DFT results

- Cu₂GaAlTe₄ (space group I4̄): mBJ calculated band gap in mBJ 1.33 eV [lab value: Cu2GaAlTe4 (alloy, I-42d): band gap = 1.42 eV (nanostructure)]